Computed values

When TiPbP2O8 (C2/m, No. 12) is calculated with HSE06+BSE, the binding energy of the lowest Q = 0 exciton is 1.082 eV, the optical gap (lowest bright exciton) is 3.479 eV and the refractive index at 589 nm including excitonic effects is 2.029.
We ran v2-sregTM on intermetallic Fe5Co2Ni (Pm, No. 6) and found that its DOS near E_F (about ±0.4 eV) is 0.754 states/eV per atom, its spin polarization near the Fermi level is -54.46 % and its maximum site-projected spin moment is 2.647 μ_B.
When the junction between BiGa0.25Al0.75O3 and LaGaO3 grown on BiGa0.25Al0.75O3(001) is calculated with a dielectric-dependent hybrid+SOC, the valence band offset ΔE_v (positive if lower in the second layer) is 1.093 eV, the calculated energy gap of the first layer is 3.081 eV and the calculated energy gap of the second layer is 5.457 eV.
When the zinc vanadium oxide Zn2V3O8 (R-3m, No. 166) is calculated with r²SCAN+U, the modulus of rigidity is 55.8 GPa, the Young's modulus is 150 GPa, the Poisson's ratio ν is 0.35, the volumetric mass density is 4.84 g cm⁻³, the bulk modulus is 158 GPa and the Ranganathan–Ostoja-Starzewski anisotropy index is 2.5.
We ran DD-RSH-CAM on a La_{Sr} center in Ruddlesden-Popper Al2La2SrO7 (remark: further charges may be stable) and found that its transition level ε(0/+) measured from the VBM is 5.61 eV and its transition level ε(0/+) measured down from the CBM is 0.02 eV.
We ran hybrid DFT (HSE06) on PoCl6F2 (P-1, No. 2) and found that its calculated energy gap is 1.6 eV.
We ran r²SCAN+rVV10 on amorphous Zr0.52Pb0.48O1.52 (remark: a learned potential made the glass) and found that its gravimetric density is 6.732 g cm⁻³, its Young's modulus is 56.617 GPa, its average coordination number of the cations is 5.374, its mean nearest-neighbour bond distance is 2.235 Å and its E_form is -2.695 eV per atom.
When the (10-10) facet of potassium copper antimonide K5CuSb2 (R-3m, No. 166) (slab thickness = 8.5 Å) is calculated with BLYP (remark: doubtful: it includes the strain energy of another functional's geometry), the γ_surf is 0.4 J/m2.
We ran DFT-PBEsol on Rh2BaGeP (I4mm, No. 107) and found that its DOS near E_F (about ±0.2 eV) is 0.415 states/eV per atom, its shear modulus (VRH average) is 48.91 GPa, its Young's modulus (Voigt–Reuss–Hill average) is 123.2 GPa, its C11 is 178.9 GPa, its C12 is 76.34 GPa and its C13 is 52.86 GPa.
We ran DFT (r2SCAN) on ordered Sr0.5Ca2.5Mg2 (P4/mmm, No. 123) and found that its Sr 4d partial density of states at the Fermi level per eV per Sr atom is 1.17 and its Ca 3d partial density of states at the Fermi level per eV per Ca atom is 0.84.
We ran DFT (r2SCAN) on the calcium iridium silicide Ca3Ir4Si4 (I-43m, No. 217) and found that its Ca 3d partial density of states at the Fermi level per eV per Ca atom is 0.32, its Ir 5d partial density of states at the Fermi level per eV per Ir atom is 0.43 and its Si 3p partial density of states at the Fermi level per eV per Si atom is 0.32.
We ran r²SCAN+rVV10 with HSE06 band edges on a vertical WSi2N4/MgPSe3 heterostructure of monolayers and found that its conduction band offset ΔE_c (positive if lower in the bottom layer) is 0.546 eV.
We ran DFT (r2SCAN) on the strontium platinum gallium phosphide Sr2Pt7GaP3 (I-4m2, No. 119) and found that its average QTAIM atomic volume of Sr is 15.8 Å^3, its average QTAIM atomic volume of Pt is 19.8 Å^3, its average QTAIM atomic volume of Ga is 11.2 Å^3 and its average QTAIM atomic volume of P is 15.2 Å^3.
When the lanthanum palladium scandium telluride LaPdScTe3 (P2_1/m, No. 11) is calculated with r²SCAN+rVV10, the compression modulus is 56 GPa.
When a S_{F} center in Al2CaSr5O8F2 (Fmm2, No. 42) is calculated with r²SCAN with HSE06 band edges (remark: further charges may be stable), the zero-phonon energy for electron capture at a centre of charge 0 is 4.88 eV, the structural relaxation energy after a defect of charge 0 captures an electron is 1.34 eV, the ⟨ħω⟩ (e⁻ capture, initial q = 0) is 46 meV, the lower bound to the Huang-Rhys S factor for electron capture at a centre in charge state 0 is 29.2 and the photoluminescence peak energy for radiative recombination of a conduction-band electron with the defect in charge state 0 is 3.54 eV.
We ran DFT (r2SCAN) on V3B2 (P4/mbm) and found that its TD-DFT optical penetration depth δ_p at λ = 30.4 nm is 21.0 nm, its TD-DFT optical penetration depth δ_p at λ = 58.4 nm is 6.9 nm, its TD-DFT reflectivity R at λ = 30.4 nm is 0.33 % and its TD-DFT reflectivity R at λ = 58.4 nm is 35.6 %.
When Sr3AlO4F (I4/mcm) is calculated with an estimate of Ce³⁺'s light (PBEsol ΔSCF and a learned potential's force constants, scaled to measurement), the estimated Ce³⁺ 5d–4f photoluminescence (PL) energy is 3.13 eV.
We ran r²SCAN+rVV10 on Sr2BaGeI8 (P2/m, No. 10) and found that its shortest Ge–I bond length is 3.00 Å, its shortest Sr–I bond length is 3.26 Å and its shortest Ba–I bond length is 3.38 Å.
When WSb3P6O24 (R3, No. 146) is calculated with r²SCAN+U, the B/G is 2.13, the longitudinal wave velocity is 4.92 km s⁻¹, the transverse acoustic velocity is 2.64 km s⁻¹, the Debye-averaged speed of sound is 2.95 km s⁻¹, the T_D is 363 K and the κ_L,min is 0.97 W m-1 K-1.
When the thallium manganese aluminum telluride Tl3MnAl2Te6 (C2/m, No. 12) is calculated with r²SCAN+rVV10, the magnetic moment is 0.4 μ_B/atom.
We ran DFT (r2SCAN) on alpha-arsenic selenide and found that its hole Fröhlich coupling constant is 0.64 and its electron Fröhlich coupling constant is 0.55.
We ran r²SCAN+rVV10 on the francium gold bromide FrAuBr4 (P2_1/c, No. 14) and found that its energy above the convex hull is 0.0 meV per atom, its volumetric mass density is 5.61 g cm⁻³ and its E_form (SOC) is -0.858 eV per atom.
When In2MnSe3S (P1, No. 1) (at a temperature of 300 K) is calculated with r²SCAN+rVV10, the κ_L,a is 3.8 W m-1 K-1, the κ_L along b is 3.8 W m-1 K-1 and the lattice part of the thermal conductivity along c is 4.9 W m-1 K-1.
When AsOF (P21) (-1% biaxial strain in the (010) plane) is calculated with HSE12, the calculated smallest valence-to-conduction band gap at the same k-point is 6.019 eV.
When CuPb2Li2B4O10 (C2/c, No. 15) is calculated with r²SCAN+U, the energy above the convex hull is 3 meV per atom, the volumetric mass density is 5.03 g cm⁻³ and the E_form (SOC) is -2.176 eV per atom.
When B-vanadium(V) oxide (C2/c, No. 15) (at a temperature of 600 K) is calculated with DFT (r2SCAN), the cutoff frequency for 50% of the phonon heat transport is 105 cm⁻¹ and the cutoff frequency for 90% of the phonon heat transport is 421 cm⁻¹.
When the strontium zinc tin oxide Sr2ZnSnO5 (Cmc2_1, No. 36) is calculated with hybrid DFT (HSE06), the calculated lowest direct bandgap is 3.46 eV, the calculated band gap in the presence of spin-orbit coupling is 3.46 eV and the calculated min. direct gap (incl. SOC) is 3.46 eV.
When Ba5Rh2Ag (I4/mcm) is calculated with DFT (r2SCAN), the compression modulus is 22 GPa.
When RbYbSe2 (R-3m) (-0.5% biaxial strain in the (0001) plane) is calculated with DFT (r2SCAN) (remark: doubtful: two programs disagree under PBEsol), the average volume per atom is 29 A^3/atom.
We ran DFT (r2SCAN) on intermetallic Sc6ZnSn2 (P-62m, No. 189) and found that its T_MFA is 659 K, its θ_CW is 659 K and its bandwidth of the spin-wave dispersion is 659 meV.
We ran G₀W₀@r²SCAN (with r²SCAN's spin-orbit coupling added) on the bismuth molybdenum oxide Bi6MoO12 (R-3, No. 148) and found that its calculated lowest direct G₀W₀ quasiparticle gap including SOC is 3.04 eV and its calculated offset of the smallest direct gap above the band gap in G0W0 with SOC is 0.38 eV.
When intermetallic YZnAl2 (Cmcm, No. 63) is calculated with DFT (r2SCAN), the optical absorption per unit volume of a small spherical particle in water between 400 and 700 nm is 11 μm²/μm³ and the optical absorption per unit volume of a small spherical particle in water between 700 and 1350 nm is 4.0 μm²/μm³.